compound  space group  case  experiment  method  remark  result
HoDyRb$_2$Te$_4$  P2/m, No. 10  -  -  r2SCAN+rVV10  -  electron band mass 0.48 m0
YPO  Pnma  -  -  HSE06  -  calculated bandgap energy 0.00 eV
Bi$_2$PdMn$_2$  Imm2, No. 44  -  -  r2SCAN+rVV10  -  net spin moment 1.69 μB per atom
Ba7Ti2Nb4O21  R-3m  -  -  r2SCAN  -  rms vibrational amplitude of barium in the c direction at 298 K 0.082 angstrom; u$_{rms}$ of Ba perpendicular to c at 298 K 0.080 angstrom; rms vibrational amplitude of titanium in the c direction at 298 K 0.063 angstrom; u$_{rms}$ of Ti perpendicular to c at 298 K 0.067 angstrom; rms vibrational amplitude of niobium in the c direction at 298 K 0.061 angstrom; u$_{rms}$ of Nb perpendicular to c at 298 K 0.064 angstrom
SrNiC2  Amm2  (100) surface, ending in half a plane of Sr over NiC2, from the bulk band edges  -  r2SCAN  -  surface electron affinity 2.02 eV
Mg$_2$Ca$_4$Ba  Cmmm, No. 65  -  -  r2SCAN  -  formation energy from the elements 0.04 eV per atom
Ga$_2$Co$_3$Mg  P4/mmm, No. 123  -  -  r2SCAN  -  abs(C$_Q$) for Ga 4.00 MHz; max. NQR freq. (Ga) 2.01 MHz
GaInPd$_6$Ba$_2$  R$\bar{3}$, No. 148  -  -  r2SCAN  -  stiffness matrix element C$_{11}$ 119 GPa; stiffness matrix element C$_{12}$ 56.2 GPa; stiffness matrix element C$_{13}$ 52.5 GPa; stiffness matrix element C$_{33}$ 103 GPa; stiffness matrix element C$_{44}$ 9.2 GPa; stiffness matrix element C$_{14}$ -4.0 GPa
PdZn2  Fm-3m  -  -  r2SCAN  -  mean atomic volume 16.9 A^3/atom
ordered Sn$_{0.5}$Ge$_{0.5}$F$_3$  R$\bar{3}$, No. 148  -  -  HSE06  -  calculated bandgap energy 5.98 eV
HfAuAl  P-6m2  -  -  GAM  without LO-TO splitting  highest Γ-point phonon frequency 336 cm-1
Zn$_2$Y  P$\bar{6}$2m, No. 189  -  Zn2Y (Imma): formation enthalpy -143.8 kJ/mol (powder, 298 K, zinc vapour pressure by dew point)  r2SCAN  -  formation energy from the elements -0.41 eV per atom
L21 SnPd$_2$Mn  -  -  a = 6.38 Å (L21, 298 K)  r2SCAN  -  cell length a 6.396 angstrom; crystal density 9.812 g/cm3; average nearest-neighbor distance 2.769 angstrom
Au$_2$La$_3$O  C2/c, No. 15  -  -  r2SCAN  -  orbital-resolved DOS at E$_F$ for La 5d (eV⁻¹ per La atom) 0.92; orbital-resolved DOS at E$_F$ for La 4f (eV⁻¹ per La atom) 0.12; orbital-resolved DOS at E$_F$ for Au 5d (eV⁻¹ per Au atom) 0.059; orbital-resolved DOS at E$_F$ for O 2p (eV⁻¹ per O atom) 0.062
TiBa$_2$OF$_6$  Cc, No. 9  -  -  r2SCAN+U+rVV10  -  crystal density 4.53 g/cm3; E$_{hull}$ (compound itself excluded from the hull) 96 meV/atom
SrSbSe$_2$F  P4/nmm, No. 129  -  -  r2SCAN + spin-orbit coupling  The undoped crystal's own electrons and holes change the coefficient by 10 μV/K or more up to 10¹⁹ per cm³ at 300 K, up to 10¹⁹ at 600 K and up to 10²⁰ at 900 K, and the second set's often at heavier doping and lower temperature too. Those values, of which some even have their sign reversed, hang on the gap, and on giving electrons and holes the same relaxation time. r2SCAN usually makes a gap too narrow. HSE06 gives these bands a gap of 0.06 eV  S$_a$ (undoped, 300 K) 21 μV K⁻¹; S$_a$ (undoped, 600 K) 1 μV K⁻¹; S$_a$ (undoped, 900 K) -34 μV K⁻¹; Seebeck coefficient along c at zero doping and T = 300 K 15 μV K⁻¹